crystal, symmetry, theory, Mn²⁺ emission energy [eV]
rhombohedral SnZnF₆, "R-3, No. 148", "a hybrid's calculation of manganese's light (HSE06 ΔSCF on r²SCAN+U's structure, scaled to measurement)", 2.254